## Co6 Zn1 (space group R-3), transition: Curie
PBE force theorem, Monte Carlo results
Curie temperature from the magnetic force theorem: 1091 K

## Co1 Fe1 Lu1 (space group Imma), transition: Curie
PBE force theorem, Monte Carlo results
Curie temperature from the magnetic force theorem: 832 K

## Co3 H1 (space group P6_322), transition: Curie
PBE force theorem, Monte Carlo results
Curie temperature from the magnetic force theorem: 1273 K

## double perovskite Ca2FeOsO6 (space group P21/c), transition: Curie
PBE force theorem, Monte Carlo results
Curie temperature from the magnetic force theorem: 506 K
observed: Curie temperature = 320 K

## Cr1 O6 Os1 Sr2 (space group I4/m), transition: Curie
PBE force theorem, Monte Carlo results
Curie temperature from the magnetic force theorem: 680 K
observed: Cr1 O6 Os1 Sr2 (R-3): Curie temperature = 725 K

## Bi6 Li1 Mn6 (space group P-62m), transition: Curie
PBE force theorem, Monte Carlo results
Curie temperature from the magnetic force theorem: 534 K